compound	space group	system	method	remark	result	lab value
AuBa4Pt	P4/mmm, no. 123	-	r2SCAN meta-GGA	-	interband ε2 (3 eV) 3.5; interband ε2 (5 eV) 5.5	-
GaNO2Zn2	Cmc21, no. 36	-	r2SCAN meta-GGA	-	highest phonon frequency 739 cm-1; highest longitudinal phonon frequency at gamma 739 cm-1; mean phonon frequency 350 cm-1; Debye temperature of the mean phonon frequency 672 K; widest phonon gap 61 cm-1; zero point energy 65.2 meV/atom	-
GeOSe2Sr	P212121, no. 19	-	HSE06 hybrid DFT	-	calculated band gap 3.4 eV	band gap = 3.16 eV (UV-vis diffuse reflectance)
Cu2ZnSiTeS3	Cm	-	HSE06 hybrid DFT	-	volume 20 Å³ per atom	-
C8H8Cl4N4Zn	Cmcm	-	r2SCAN+rVV10	-	electron mass (along c) 1.1 m_e; electron mass (along b) 12 m_e	-
cubic perovskite Cl3CsHg	-	-	r2SCAN+rVV10	-	calculated band gap 0.0 eV	-
As2HfSi2Ta	P4mm, no. 99	-	r2SCAN meta-GGA	-	interband ε2 (0.5 eV) 39; interband ε2 (0.75 eV) 21; interband ε2 (1 eV) 16; interband ε2 (1.25 eV) 17; interband ε2 (1.5 eV) 15; interband ε2 (2 eV) 13	-
Cl3FK2V	Immm, no. 71	(0 1 0) slab, 9.8 Å thick film	DFT (PBEsol)	not the ground state	largest spin moment on one atom 2.306 μB	-